Calculated properties

- NaGdI4 [P2/c]: an estimate of Ce³⁺'s light (PBEsol ΔSCF and a learned potential's force constants, scaled to measurement) estimated energy of Ce³⁺'s 5d-4f emission 3.11 eV